Calculated properties

[r2SCAN+SOC] KMoPO₅Cl in P4/nmm: largest atomic spin magnetic moment = 0.885 μ_B, max. abs. orbital moment on a single atom = 0.030 μ_B [experiment: KMoPO5Cl (C2/m): ordered moment 0.54 μB (for Mo, 1.5 K, neutron powder diffraction)]
[r2SCAN+rVV10] PrCd (110) deposited on Ca (110): W_sep = 1.44 J/m², shortest film–substrate distance = 3.22 angstrom, junction contact potential = 0.448 eV
[r²SCAN] La2RhGa3 in Cm: ρλ figure of merit along the worst transport axis = 36.6 ×10⁻¹⁶ Ω m²
[r2SCAN+rVV10] Fr₂K₅O₂Cl₃ in I4/mmm: average Bader charge of Fr = 0.80 e, average Bader charge of K = 0.80 e, average Bader charge of O = -1.50 e, average Bader charge of Cl = -0.87 e